First-principles data

tetragonal Cd2SiO4 (I4/mmm, no. 139)
functional: DFT-HSE06
bulk modulus in HSE06: 201 GPa
shear modulus in HSE06: 83 GPa
Young's modulus in HSE06: 219 GPa
expt.: Cd2SiO4 (Fddd): bulk modulus = 119.2 GPa (single crystal, 298 K, single-crystal X-ray diffraction in a diamond-anvil cell to 9.51 GPa)